First-principles data

| Compound | Space group | Case | Functional | Bulk modulus K [GPa] | experiment |
|---|---|---|---|---|---|
| ordered LiAlSe0.5S1.5 | C2, no. 5 | - | GGA-PBEsol | 45 | - |
| rhombohedral Pb$_4$GeSe$_3$Te$_2$ | R-3m, no. 166 | - | PET-OMat-S (machine-learned potential) | 43 | - |
| orthorhombic Ru$_6$V$_5$Si | Cmmm, no. 65 | - | MACE-MPA-0 (machine-learned potential) | 240 | - |
| cubic ordered ZrRhAs$_{0.75}$P$_{0.25}$ | P-43m, no. 215 | - | GGA-PBEsol | 166 | - |
| trigonal Ga$_2$Co$_3$Zr | P-3m1, no. 164 | - | r²SCAN | 156 | - |
| monoclinic AgTiO$_5$As | C2/c, no. 15 | - | r²SCAN | 109 | - |
| tetragonal AlLaSi | I4$_1$md, no. 109 | - | r²SCAN | 82 | - |
| ScFe4In | F-43m | - | r²SCAN | 108 | - |
| tetragonal Ru$_2$CsAs$_2$ | I4/mmm, no. 139 | - | r²SCAN | 43 | - |
| orthorhombic Au$_3$Cu$_2$Ge | Cmmm, no. 65 | at the lattice parameters of Cu$_2$Au$_3$Sn | HSE | 86 | - |
| Mn2CuGe | P4/mmm | - | r²SCAN | 101 | - |
| tetragonal NiMg$_2$ | I4/mcm, no. 140 | - | r²SCAN | 68 | - |
| BaAg2TiS4 | I222 | - | r2SCAN+rVV10 | 46 | - |
| orthorhombic lanthanum gallate | - | - | BLYP, under hydrostatic pressure | 138 | bulk modulus 165 GPa (second-order Birch-Murnaghan fit to published V-P data) |
| PbHfO4 | I41/a | - | r²SCAN | 180 | - |
| cubic scandium trifluoride | - | - | MS2 | 96 | bulk modulus 61 GPa (290 K, neutron powder diffraction) |
| rock-salt lead(II) telluride | Fm-3m, no. 225 | - | HSE06+D3 | 48 | bulk modulus 40.85 GPa (rock salt, single crystal, from stiffness constants) |
| orthorhombic Ni$_8$Ge$_2$B$_3$ | Pmmn, no. 59 | - | r²SCAN | 217 | - |
| trigonal Pb$_3$Pt$_2$ | P-3m1, no. 164 | - | r²SCAN | 74 | - |
| monoclinic ScAuTe$_2$ | P2$_1$/c, no. 14 | - | r2SCAN+rVV10 | 26 | - |
| monoclinic GaMnBaF$_7$ | C2/c, no. 15 | - | r2SCAN+U | 71 | - |
| orthorhombic Al$_2$Ga$_2$BN$_5$ | Imm2, no. 44 | - | MACE-MPA-0 (machine-learned potential) | 203 | - |
| tetragonal Pd$_5$TiSi | P4/mmm, no. 123 | - | r²SCAN | 190 | - |
| monoclinic In$_3$BiPb$_2$S$_8$ | C2/m, no. 12 | - | r²SCAN | 52 | - |
| hexagonal Ga$_2$Ir$_3$La | P6/mmm, no. 191 | - | r²SCAN | 183 | - |
| hexagonal InPdCa | P-62m, no. 189 | - | r2SCAN+rVV10 | 72 | - |
| orthorhombic GaAuHf | Pnma, no. 62 | - | r²SCAN | 151 | - |
| trigonal GaZnCu$_2$Si$_2$P$_3$S$_3$ | P3$_1$, no. 144 | - | r²SCAN | 91 | - |
| monoclinic Pd$_2$Mg$_2$Si$_3$ | C2/m, no. 12 | - | r²SCAN | 117 | - |
| trigonal Zr$_3$Hf$_3$CN | P312, no. 149 | superlattice with a 2 + 2 repeat | PET-OMAD-S (machine-learned potential) | 127 | - |
| AgTaO3 | P4/mbm | - | r²SCAN | 191 | - |
| tetragonal FeScGe | P4/nmm, no. 129 | - | r²SCAN | 107 | - |